Calculated properties

| crystal | space group | case | functional | result | measured |
|---|---|---|---|---|---|
| antifluorite Na₂O | - | - | PET-OMAD-S (machine-learned potential) | mean linear thermal expansion coefficient at 300 K 25.87 10⁻⁶/K; mean Grüneisen parameter at 300 K 1.406; heat capacity at constant pressure at 300 K 69.36 J/(mol K); entropy at 298.15 K 76.53 J/(mol K) | heat capacity 69.1 J/(mol K) (298 K), standard entropy 72.8 J/(mol K) (298 K) |
| defect chalcopyrite ZnGa₂Te₄ | - | - | PET-OMAD-S (machine-learned potential) | mean linear thermal expansion coefficient at 300 K 10.32 10⁻⁶/K; mean Grüneisen parameter at 300 K 0.751; heat capacity at constant pressure at 300 K 169.54 J/(mol K); entropy at 298.15 K 296.87 J/(mol K) | ZnGa2Te4 (phase not stated): heat capacity 174.8 J/(mol K) (300 K, smoothed values) |
| Tl2Te3 | C2/c | temperature: 600 | PET-OMat, anharmonic (SCPH), on a structure that the potential relaxed and DFT didn't | vibrational free energy at 600 K by SCPH in a learned potential -331.4 meV per atom; vibrational entropy at 600 K by SCPH in a learned potential 390.5 J/(mol K) | - |
| chalcopyrite CuInTe₂ | - | - | DFT-PBEsol | heat capacity at constant pressure at 300 K 97.28 J/(mol K); entropy at 298.15 K 173.40 J/(mol K) | standard entropy 180.8 J/(mol K) (298 K, integrated from measured Cp, low-temperature calorimetry) |
| CuAlTe2 | I-42d | - | PET-OMAD-S (machine-learned potential) | lowest optical phonon at the zone centre (negative if imaginary) 48.55 cm⁻¹; mean linear thermal expansion coefficient at 300 K 6.844 10⁻⁶/K; mean Grüneisen parameter at 300 K 0.800; heat capacity at constant pressure at 300 K 94.28 J/(mol K); entropy at 298.15 K 153.96 J/(mol K) | linear thermal expansion coefficient 9.13 10⁻⁶/K (chalcopyrite, powder, 298 K, average over directions, (2a+c)/3, X-ray diffraction) |
| NaCuTe | P-6m2 | element: Na | r2SCAN+rVV10, harmonic | ratio of the lowest phonon gap's upper edge to its lower (1 if there is no gap) by r2SCAN 1; zero-point energy by r2SCAN 21.7 meV per atom; vibrational entropy at 298 K by r2SCAN 128.7 J/(mol K); mean frequency of Na's vibrations by r2SCAN 119 cm⁻¹; mean force constant of Na by r2SCAN 20 N/m; root-mean-square displacement of Na along one axis at 0 K by r2SCAN 0.0808 Å | - |
| RbOH·2H₂O | P4mm | - | r2SCAN+rVV10, harmonic | ratio of the lowest phonon gap's upper edge to its lower (1 if there is no gap) by r2SCAN 1.16; zero-point energy by r2SCAN 194.9 meV per atom; vibrational entropy at 298 K by r2SCAN 148.5 J/(mol K) | - |
| zircon-type YAsO₄ | - | - | DFT-PBEsol | mean linear thermal expansion coefficient at 300 K 3.957 10⁻⁶/K; mean Grüneisen parameter at 300 K 0.672; heat capacity at constant pressure at 300 K 111.66 J/(mol K); entropy at 298.15 K 114.72 J/(mol K) | heat capacity 120.75 J/(mol K) (single crystal, 298.15 K) |
| ScNi₂Ga intermetallic | Fm3̄m | - | DFT-PBEsol | lowest optical phonon at the zone centre (negative if imaginary) 130.8 cm⁻¹; mean linear thermal expansion coefficient at 300 K 14.04 10⁻⁶/K; mean Grüneisen parameter at 300 K 2.083; heat capacity at constant pressure at 300 K 97.92 J/(mol K); entropy at 298.15 K 131.20 J/(mol K) | - |
| La3AlCl3 | Pm-3m | - | PBEsol, harmonic | ratio of the lowest phonon gap's upper edge to its lower (1 if there is no gap) by PBEsol 1.27; zero-point energy by PBEsol 27.0 meV per atom; vibrational entropy at 298 K by PBEsol 265.3 J/(mol K); harmonic heat capacity at 298 K by PBEsol 165.9 J/(mol K) | - |
| NaLiSO₄ | P3̄ | - | a learned potential, harmonic, on a structure that the potential relaxed and DFT didn't | ratio of the lowest phonon gap's upper edge to its lower (1 if there is no gap) by a learned potential 1.21; zero-point energy by a learned potential 88.4 meV per atom; vibrational entropy at 298 K by a learned potential 140.7 J/(mol K) | - |
| ThRuSn | P4/nmm | element: Sn | PBEsol, harmonic | ratio of the lowest phonon gap's upper edge to its lower (1 if there is no gap) by PBEsol 1; zero-point energy by PBEsol 24.1 meV per atom; vibrational entropy at 298 K by PBEsol 117.6 J/(mol K); harmonic heat capacity at 298 K by PBEsol 72.0 J/(mol K); mean frequency of Sn's vibrations by PBEsol 142 cm⁻¹; root-mean-square displacement of Sn along one axis at 298 K by PBEsol 0.078 Å | - |
| HfTa2C3 | I4/mmm | - | DFT-PBEsol | lowest optical phonon at the zone centre (negative if imaginary) 138.7 cm⁻¹; mean linear thermal expansion coefficient at 300 K 5.693 10⁻⁶/K; mean Grüneisen parameter at 300 K 1.968; heat capacity at constant pressure at 300 K 113.04 J/(mol K); entropy at 298.15 K 125.94 J/(mol K) | - |
| barium chromium neptunium oxide Ba₂CrNpO₆ | P4/mbm | - | PET-OMat, harmonic (on a structure that the potential relaxed and DFT didn't) | ratio of the lowest phonon gap's upper edge to its lower (1 if there is no gap) by a learned potential 1.1; zero-point energy by a learned potential 47.7 meV per atom; vibrational entropy at 298 K by a learned potential 253 J/(mol K); harmonic heat capacity at 298 K by a learned potential 215 J/(mol K) | - |
| In | Cmce | - | PET-OMAD-S (machine-learned potential) | mean linear thermal expansion coefficient at 300 K 21.16 10⁻⁶/K; mean Grüneisen parameter at 300 K 1.726; heat capacity at constant pressure at 300 K 25.31 J/(mol K); entropy at 298.15 K 50.80 J/(mol K) | In (I4/mmm): Grüneisen parameter 2.37, heat capacity 27.4 J/(mol K) (300 K), standard entropy 57.82 J/(mol K) (298.15 K); In (tetragonal, I4/mmm): linear thermal expansion coefficient 33 10⁻⁶/K (mean value) |
| Ag2GeO3 | P212121 | - | r2SCAN, quasi-harmonic to first order, at constant pressure, with the electrons' part, if any | heat capacity at constant pressure at 300 K by r2SCAN 122.4 J/(mol K) | - |
| LaBAs₂ | I4̄2d | - | PET-OMat, harmonic (on a structure that the potential relaxed and DFT didn't) | ratio of the lowest phonon gap's upper edge to its lower (1 if there is no gap) by a learned potential 1.68; zero-point energy by a learned potential 40.0 meV per atom; vibrational entropy at 298 K by a learned potential 125.2 J/(mol K); harmonic heat capacity at 298 K by a learned potential 88.8 J/(mol K) | - |
| hexagonal VB₂ | - | at 5 GPa | PET-OMAD-S (machine-learned potential) | lowest optical phonon at the zone centre (negative if imaginary) 473.2 cm⁻¹; mean linear thermal expansion coefficient at 300 K 4.299 10⁻⁶/K; thermal expansion coefficient across the c axis at 300 K 4.591 10⁻⁶/K; thermal expansion coefficient along the c axis at 300 K 3.713 10⁻⁶/K; mean Grüneisen parameter at 300 K 1.105; heat capacity at constant pressure at 300 K 44.70 J/(mol K) | VB2 (P6/mmm) at ambient pressure: linear thermal expansion coefficient 4.7 10⁻⁶/K (in the basal plane, 300 K, high-temperature X-ray powder diffraction), linear thermal expansion coefficient 7.6 10⁻⁶/K; VB2 (hexagonal, P6/mmm) at ambient pressure: linear thermal expansion coefficient 7.56 10⁻⁶/K, heat capacity 48.6 J/(mol K) |
| molybdenum hydride MoH₂ | P6₃mc | - | PBEsol, quasi-harmonic to first order, at constant pressure | heat capacity at constant pressure at 300 K by PBEsol 31.5 J/(mol K) | - |
| LiTl | Pm-3m | at: M | r2SCAN, harmonic | ratio of the lowest phonon gap's upper edge to its lower (1 if there is no gap) by r2SCAN 3.7; zero-point energy by r2SCAN 28.0 meV per atom; vibrational entropy at 298 K by r2SCAN 85.0 J/(mol K); lowest phonon at M (negative if imaginary) by r2SCAN 33 cm⁻¹ | - |
| sodium strontium lead oxide Na₂Sr₂PbO₅ | P1̄ | - | r2SCAN, quasi-harmonic to first order, at constant pressure, with the electrons' part, if any | heat capacity at constant pressure at 300 K by r2SCAN 221 J/(mol K) | - |
| HfRuSn intermetallic | P6̄2m | element: Sn | a learned potential, harmonic, at constant volume, on a structure that the potential relaxed and DFT didn't | harmonic heat capacity at 298 K by a learned potential 71.7 J/(mol K) | - |
| NbIr₃ intermetallic | Pm3̄m | - | DFT-PBEsol | lowest optical phonon at the zone centre (negative if imaginary) 140.0 cm⁻¹; mean linear thermal expansion coefficient at 300 K 5.949 10⁻⁶/K; mean Grüneisen parameter at 300 K 2.289; heat capacity at constant pressure at 300 K 97.08 J/(mol K); entropy at 298.15 K 131.84 J/(mol K) | - |
| Nb | Im-3m | - | DFT-PBE | mean linear thermal expansion coefficient at 300 K 7.495 10⁻⁶/K; mean Grüneisen parameter at 300 K 1.685; heat capacity at constant pressure at 300 K 25.20 J/(mol K); entropy at 298.15 K 36.30 J/(mol K) | linear thermal expansion coefficient 7.1 10⁻⁶/K (bcc, 291 to 373 K), Grüneisen parameter 1.68, heat capacity 25.3 J/(mol K) (bcc, 298 K), standard entropy 36.4 J/(mol K) (bcc, 298.15 K) |
| NaTi2O2 | R-3m | element: Ti | PET-MAD, harmonic (on a structure that the potential relaxed and DFT didn't) | ratio of the lowest phonon gap's upper edge to its lower (1 if there is no gap) by a learned potential 1; zero-point energy by a learned potential 57.5 meV per atom; vibrational entropy at 298 K by a learned potential 96.0 J/(mol K); harmonic heat capacity at 298 K by a learned potential 102.5 J/(mol K); mean frequency of Ti's vibrations by a learned potential 250 cm⁻¹; root-mean-square displacement of Ti along one axis at 298 K by a learned potential 0.064 Å | - |
| Li₄Ni₃Zn₃ intermetallic | R3m | - | PET-OMat, quasi-harmonic to first order, at constant pressure (on a structure that the potential relaxed and DFT didn't) | heat capacity at constant pressure at 300 K by a learned potential 229 J/(mol K) | - |
| LiAu₃ intermetallic | Pm3̄m | - | DFT-PBEsol | lowest optical phonon at the zone centre (negative if imaginary) 92.97 cm⁻¹; mean linear thermal expansion coefficient at 300 K 14.67 10⁻⁶/K; mean Grüneisen parameter at 300 K 2.300; heat capacity at constant pressure at 300 K 97.60 J/(mol K); entropy at 298.15 K 155.04 J/(mol K) | - |
| lutetium ruthenium silicide LuRu₂Si₂ | I4/mmm | - | PET-OMat, quasi-harmonic to first order, at constant pressure (on a structure that the potential relaxed and DFT didn't) | heat capacity at constant pressure at 300 K by a learned potential 112.0 J/(mol K) | - |
| rock-salt NaBr | Fm3̄m | - | DFT-PBE | mean linear thermal expansion coefficient at 300 K 44.34 10⁻⁶/K; mean Grüneisen parameter at 300 K 1.760; heat capacity at constant pressure at 300 K 52.18 J/(mol K); entropy at 298.15 K 89.20 J/(mol K) | linear thermal expansion coefficient 42 10⁻⁶/K (rocksalt, 293 K), Grüneisen parameter 1.56, heat capacity 51.38 J/(mol K) (298 K), standard entropy 86.82 J/(mol K) (B1, 298 K) |
| gadolinium magnesium iridium hydride GdMgIr₂H₄ | Amm2 | element: H | a learned potential, harmonic, on a structure that the potential relaxed and DFT didn't | ratio of the lowest phonon gap's upper edge to its lower (1 if there is no gap) by a learned potential 1.76; zero-point energy by a learned potential 118.2 meV per atom; vibrational entropy at 298 K by a learned potential 173.6 J/(mol K); mean frequency of H's vibrations by a learned potential 1143 cm⁻¹; root-mean-square displacement of H along one axis at 298 K by a learned potential 0.168 Å | - |
| VReTcP | I-4 | - | PBEsol, quasi-harmonic to first order, at constant pressure, with the electrons' part, if any | heat capacity at constant pressure at 300 K by PBEsol 91.6 J/(mol K) | - |
| wurtzite-derived BeSiN₂ | - | element: Be | r2SCAN, harmonic | ratio of the lowest phonon gap's upper edge to its lower (1 if there is no gap) by r2SCAN 1; zero-point energy by r2SCAN 117.5 meV per atom; vibrational entropy at 298 K by r2SCAN 28.4 J/(mol K); mean frequency of Be's vibrations by r2SCAN 617 cm⁻¹; mean force constant of Be by r2SCAN 214 N/m; root-mean-square displacement of Be along one axis at 0 K by r2SCAN 0.0574 Å | - |